Simulation summary

TaVSn in No. 63 was studied in DFT (r2SCAN), where its tantalum 5d density of states at the Fermi energy per eV per tantalum atom equals 0.55, its vanadium 3d density of states at the Fermi energy per eV per vanadium atom equals 0.92, its tin 5s density of states at the Fermi energy per eV per tin atom equals 0.029 and its tin 5p density of states at the Fermi energy per eV per tin atom equals 0.12. Within DFT (r2SCAN), CaLaSn in No. 129 is found to have a lightness (L*) of 73, a CIELAB a* (+ red, − green) of 3, a CIELAB yellow-blue coordinate b* of -6 and a chroma (C*<sub>ab</sub>) of 7. NaBaSbS3 in P21/c was studied in r2SCAN with spin–orbit coupling, where its spin-orbit-induced spin splitting in the valence band equals 0.00 meV, its coefficient α of the SOC-induced valence-band spin splitting equals 0.00 eV Å, its conduction-band spin splitting equals 0.00 meV and its k-linear conduction-band spin-splitting coefficient equals 0.00 eV Å. Within DFT (r2SCAN), Mg<sub>4</sub>AuGa<sub>3</sub> in No. 123 is found to have an electric field gradient V<sub>zz</sub> at Mg of -0.39 ×10²¹ V/m², an electric field gradient asymmetry η at the magnesium nucleus of 0.09, an abs(C<sub>Q</sub>) for Mg of 1.89 MHz and a highest ν<sub>NQR</sub>(Mg) of 0.565 MHz. Within r2SCAN with spin–orbit coupling, p-type conduction in RbAg<sub>3</sub>S<sub>2</sub> in No. 12 (remark: The undoped crystal's own electrons and holes change the coefficient by 10 μV/K or more up to 10¹⁸ per cm³ at 600 K and up to 10¹⁹ at 900 K, and the second set's often at heavier doping and lower temperature too. Those values, of which some even have their sign reversed, hang on the gap, and on giving electrons and holes the same relaxation time. r2SCAN usually makes a gap too narrow. HSE06 gives these bands a gap of 1.15 eV) is found to have a S (900 K, doping 1e+19 cm⁻³) of 362 μV K⁻¹ and a S (900 K, doping 1e+20 cm⁻³) of 316 μV K⁻¹. Within DFT (r2SCAN), the 189Os Mössbauer effect in Ca<sub>2</sub>Os<sub>3</sub>B<sub>5</sub> in No. 5 is found to have a mean IS (rel. to Ir-189 source) of -0.52 mm/s. Within r2SCAN+rVV10, CsCu<sub>3</sub>TiSe<sub>4</sub> in No. 11 is found to have an average Bader volume per Cs atom of 37.5 Å3, an average Bader volume per Cu atom of 13.8 Å3, an average Bader volume per Ti atom of 10.5 Å3 and an average Bader volume per Se atom of 31.6 Å3. amorphous Cu67W33 was studied in DFT (r2SCAN) (remark: a learned potential made the glass; the alloy has partly unmixed; some cells are partly ordered), where its dens. equals 12.9 g/cm3. KSrIrWO<sub>6</sub> in No. 216 was studied in r2SCAN+U, where its modulus of elasticity in shear equals 94 GPa and its Young's modulus E equals 243 GPa. Within DFT (r2SCAN), Pr<sub>12</sub>Ni<sub>6</sub>Ge in No. 204 is found to have a ΔH<sub>f</sub> of -0.25 eV per atom. Na<sub>2</sub>PbNiF<sub>8</sub> in No. 65 was studied in r2SCAN+U, where its Néel point equals 0.53 K, its mean-field estimate of the ordering temperature equals 1.3 K, its Curie–Weiss temperature equals -1.3 K, its width of the magnon spectrum equals 0.35 meV and its maximum spin wave speed c<sub>max</sub> equals 0.29 km/s. IrIn2 in I4/mcm was studied in DFT-PBEsol, where its wavenumber of the lowest-lying optical phonon at the Brillouin zone centre (negative if imaginary) equals 64.74 cm^-1. Within r2SCAN+rVV10 with HSE06 band edges, a Se dopant on an As site in Ba<sub>3</sub>Si<sub>2</sub>As<sub>4</sub> in No. 15 (Wyckoff position 8f (0.24, 0.43, 0.25)) is found to have a trap level E<sub>t</sub> − E<sub>v</sub> (+/0) of 1.31 eV and a trap depth E<sub>c</sub> − E<sub>t</sub> (+/0) of 0.02 eV. Within HSE06+D3, Reuss's bound, as under hydrostatic pressure, rhodochrosite (MnCO3) in R-3c (remark: D3 may have made this false) is found to have a bulk modulus K of 110 GPa. When MnCO3 (R-3c) is measured, the bulk modulus is 108 GPa (compression equation of state). Within hybrid DFT (HSE06), C<sub>13</sub>H<sub>14</sub>N<sub>2</sub>O<sub>5</sub>S in No. 2 is found to have a computed energy band gap of 3.37 eV. Within DFT-PBEsol, aluminum phosphide in No. 136 is found to have a wavenumber of the lowest-lying optical phonon at the Brillouin zone centre (negative if imaginary) of 40.84 cm^-1, an ε<sub>∞</sub> (isotropic average) of 8.078 and a n<sub>avg</sub> (long-wavelength limit, mean over directions) of 2.842. In the lab, AlP (F-43m) shows an electronic permittivity of 7.54. In the lab, AlP (zincblende, F-43m) shows a refractive index of 3 (300 K). Y<sub>8</sub>Ir in No. 164 was studied in DFT (r2SCAN), where its mass per unit volume equals 5.18 g/cm3, its decomposition energy (negative if stable) equals 129 meV/atom, its cohesive energy of the solid equals 4.60 eV per atom and its total DOS at the Fermi energy equals 0.79 per eV per atom. Within HSEsol, cubic Laves phase LaAl2 in Fd-3m is found to have an isotropic shear modulus of 50.7 GPa, a Young's modulus (isotropic average) of 124 GPa, an aggregate Poisson's ratio of 0.222, a C11 of 157 GPa, a C12 of 32.8 GPa and a C13 of 32.8 GPa. In the lab, it shows a C11 of 144 GPa. GdCuMnGe2 in I-4m2 was studied in HISS, where its wavenumber of the lowest-lying optical phonon at the Brillouin zone centre (negative if imaginary) equals 89.09 cm^-1. SrPd<sub>3</sub>Cu<sub>2</sub> in No. 191 was studied in DFT (r2SCAN), where its distance between the nearest palladium and copper atoms equals 2.57 Å and its distance between the nearest strontium and copper atoms equals 3.15 Å. Y4Cu7O16 in P-1 was studied in DFT (r2SCAN), where its bulk modulus K equals 151 GPa. Within r2SCAN+rVV10, K<sub>2</sub>PdBrCl<sub>3</sub> in No. 38 (absolute temperature 300 K) is found to have a κ<sub>lat</sub> (a axis) of 0.69 W/(m K), a κ<sub>lat</sub> (b axis) of 0.85 W/(m K) and a κ<sub>lat</sub> (c axis) of 0.78 W/(m K). Within DFT (r2SCAN), Sr<sub>2</sub>CeMgS<sub>5</sub> in No. 36 is found to have an energy above hull (E<sub>hull</sub>) of 45 meV/atom, a cohesive energy of the solid of 4.78 eV per atom and a mass per unit volume of 3.75 g/cm3. Within r2SCAN+rVV10, Ga2CrS4 in P-1 (at 300 K) is found to have a median speed of the phonons responsible for heat conduction along the hardest heat-flow direction of 1.8 km/s and a median τ of heat-carrying phonons along the direction of lowest κ of 98 ps. ruthenium monoboride in No. 71 was studied in DFT (r2SCAN), where its interband contribution to ε<sub>2</sub> at 0.5 eV equals 30, its interband contribution to ε<sub>2</sub> at 0.75 eV equals 18, its interband contribution to ε<sub>2</sub> at 1 eV equals 12, its interband contribution to ε<sub>2</sub> at 1.25 eV equals 9.2, its interband contribution to ε<sub>2</sub> at 1.5 eV equals 8.0 and its interband contribution to ε<sub>2</sub> at 2 eV equals 7.2. CrPt2Zn in I4/mmm was studied in DFT (r2SCAN), where its interband contribution to ε<sub>2</sub> at 0.5 eV equals 21, its interband contribution to ε<sub>2</sub> at 0.75 eV equals 33, its interband contribution to ε<sub>2</sub> at 1 eV equals 33, its interband contribution to ε<sub>2</sub> at 1.25 eV equals 33, its interband contribution to ε<sub>2</sub> at 1.5 eV equals 40 and its interband contribution to ε<sub>2</sub> at 2 eV equals 44. Fm-3m NaBr(100) on P42/mmc PtS(112), fit 2 was studied in r2SCAN+rVV10 with HSE06 band edges, where its valence band step from PtS to NaBr equals -2.14 eV and its conduction band step from PtS to NaBr equals 1.63 eV. SrLaMnSnO<sub>6</sub> in No. 1 was studied in hybrid DFT (HSE06), where its computed smallest valence-to-conduction band separation at the same k-point equals 2.37 eV and its computed E<sub>gap</sub> with SO coupling equals 2.23 eV. La<sub>2</sub>AgZn<sub>3</sub>Ga<sub>4</sub> in No. 115 was studied in DFT (r2SCAN), where its interband contribution to ε<sub>2</sub> at 3 eV equals 14 and its interband contribution to ε<sub>2</sub> at 5 eV equals 8.0. Y2MgRu5B2 in P4/mbm was studied in DFT (r2SCAN), where its electric field gradient V<sub>zz</sub> at Y equals 10.4 ×10²¹ V/m², its electric field gradient asymmetry η at the yttrium nucleus equals 0.38, its electric field gradient V<sub>zz</sub> at Mg equals -0.46 ×10²¹ V/m², its electric field gradient asymmetry η at the magnesium nucleus equals 0.00, its abs(C<sub>Q</sub>) for Mg equals 2.22 MHz and its highest ν<sub>NQR</sub>(Mg) equals 0.665 MHz. Cs<sub>5</sub>S<sub>3</sub> in No. 87 was studied in r2SCAN+rVV10, where its electron effective mass along [001] equals 0.37 m₀. Within DFT (r2SCAN), C14 Laves phase ScRe<sub>2</sub> is found to have a DOS at E<sub>F</sub> of 0.66 per eV per atom.